Computed values

[optB86b-vdW] InScN2 in R3m: hole mass (harmonic mean over directions) = 0.940 m_e
[DFT (PBE)] CsAu3O2 in P-3m1, ε_biax = -0.75% in the (10-10) plane: hole mass (harmonic mean over directions) = 0.626 m_e, energy relative to the unstrained cell = 0.229 meV/atom, mean in-plane stress, positive in tension = -0.080 GPa
[DFT (PBEsol)] NaTaN2 in R-3m, ε_biax = -2.4% in the (11-20) plane, all other strains zero: hole mass (harmonic mean over directions) = 0.347 m_e, energy relative to the unstrained cell = 16.46 meV/atom, mean in-plane stress, positive in tension = -9.632 GPa
[r²SCAN+rVV10] chalcopyrite GaAlP2: hole mass (harmonic mean over directions) = 0.295 m_e
[DFT-LDA] TiGeO4 in P-42_1m, using the SnGeO4 cell parameters: hole mass (harmonic mean over directions) = 1.806 m_e
[DFT-LDA] ScY2AlN4 in Cmmm (remark: doubtful: the gap is so narrow that the bands may be inverted): hole mass (harmonic mean over directions) = 0.258 m_e
[DFT (PBEsol)] Ag2AlGaTe4 in I-4: hole mass (harmonic mean over directions) = 0.156 m_e, shear modulus (Hill average) = 17.83 GPa, Young's modulus (Hill average) = 47.76 GPa, highest zone-centre vibration of the computed cell = 297.8 cm⁻¹, energy of mixing from AgGaTe2 and AgAlTe2 in the I-42d structure = 0.956 meV/atom, Poisson's ratio (Hill average) = 0.340
[DFT (PBE)] ScGa2AlO6 in Cm (remark: doubtful): hole mass (harmonic mean over directions) = 4.767 m_e
[mBJ] BeTe in F-43m, [111] axis strained uniaxially by +1%: hole mass (harmonic mean over directions) = 0.326 m_e
[DFT (PBEsol)] GeSiO4 in I-4, ε_biax = +2.4% in the (110) plane, all other strains zero (remark: doubtful): hole mass (harmonic mean over directions) = 5.205 m_e
[PBE+D3(BJ)] B3P2N in Imm2: hole mass (harmonic mean over directions) = 0.290 m_e, energy of mixing from BP and BN in the F-43m structure = 327.0 meV/atom
[PBE+D3(BJ)] 2H-SnS2 in P-3m1: hole mass (harmonic mean over directions) = 0.666 m_e, shear modulus (Hill average) = 23.23 GPa, Young's modulus (Hill average) = 57.27 GPa, elastic constant C11 = 126.4 GPa, elastic constant C12 = 32.85 GPa
[r2SCAN meta-GGA] PbSrSn2O6 in P4/mmm (remark: doubtful): hole mass (harmonic mean over directions) = 1.347 m_e
[MS2] InGaAlAs3 in Imm2: hole mass (harmonic mean over directions) = 0.150 m_e
[DFT-LDA] K5AgTe3 in P-62m (remark: doubtful): hole mass (harmonic mean over directions) = 2.489 m_e
[r²SCAN+D3(BJ)] CaBe2Sb2 in P-3m1: hole mass (harmonic mean over directions) = 0.185 m_e
[DFT-LDA] B2NP in P3m1, +1.5% biaxial strain in the (0001) plane, other dimensions held: hole mass (harmonic mean over directions) = 0.338 m_e
[DFT (PBEsol)] Cu2ScGaO4 in R-3m, m/n superlattice, m = 1, n = 1 (remark: doubtful: two programs disagree under PBEsol): hole mass (harmonic mean over directions) = 2.371 m_e
[DFT (PBEsol)] GaAlO3 in R32, [11-20]–[1-100] shear strain: +4.5% (remark: doubtful): hole mass (harmonic mean over directions) = 1.637 m_e
[DFT-LDA] Al3PAs2 in I-4m2: hole mass (harmonic mean over directions) = 0.267 m_e, shear modulus (Hill average) = 43.26 GPa, Young's modulus (Hill average) = 110.0 GPa, elastic constant C11 = 147.0 GPa, elastic constant C12 = 33.70 GPa
[r2SCAN meta-GGA] gamma-Si3N4, ε_biax = +0.75% in the (001) plane (remark: doubtful): hole mass (harmonic mean over directions) = 0.757 m_e
[DFT (PBE)] La2O2Te in I4/mmm, +4.5% biaxial strain in the (001) plane: hole mass (harmonic mean over directions) = 0.553 m_e
[PBE+D3(BJ)] MgSn5O6 in Pm, at 5 GPa: hole mass (harmonic mean over directions) = 0.796 m_e
[TASK] wurtzite BeO, at 6 GPa: hole mass (harmonic mean over directions) = 1.073 m_e
[DFT (PBEsol)] CaCAs2 in R-3m: hole mass (harmonic mean over directions) = 0.169 m_e, elastic constant C11 = 31.26 GPa, elastic constant C12 = 24.85 GPa, elastic constant C13 = 26.97 GPa, elastic constant C33 = 61.13 GPa
[PBE+D3(BJ)] WS2 in P6_3/mmc: hole mass (harmonic mean over directions) = 0.634 m_e; vs measured: WS2 (single layer, P63/mmc): hole mass = 0.39 m_e (monolayer, film, 300 K, parabolic fit of ARPES bands)
[DFT (PBE)] ZrGeSi4N8 in Pm: hole mass (harmonic mean over directions) = 1.230 m_e
[r2SCAN meta-GGA] Be2ScN2Cl in P-6m2: hole mass (harmonic mean over directions) = 0.906 m_e
[r2SCAN meta-GGA] Ba4HfZrTi2O12 in Amm2, ε_biax = -1% in the (100) plane (remark: doubtful): hole mass (harmonic mean over directions) = 1.331 m_e
[PBE+D3(BJ)] CaH4CdO4 in P2/m (remark: doubtful): hole mass (harmonic mean over directions) = 1.232 m_e
[DFT (PBEsol)] 2H-ZnS, ε_biax = -2% in the (0001) plane: hole mass (harmonic mean over directions) = 0.428 m_e, shear modulus (Hill average) = 33.94 GPa, Young's modulus (Hill average) = 90.24 GPa, elastic constant C11 = 136.3 GPa, elastic constant C12 = 69.99 GPa; vs measured: unstrained ZnS (P63mc): hole mass = 1.4 m_e (along c, top), shear modulus = 33.3 GPa (single crystal), Young's modulus = 87.3 GPa (single crystal), C12 = 66.3 GPa; unstrained ZnS (wurtzite (2H), P63mc): C11 = 124 GPa (single crystal, 298 K)
[DFT (PBEsol)] calcite CaCO3 in R-3c: hole mass (harmonic mean over directions) = 2.449 m_e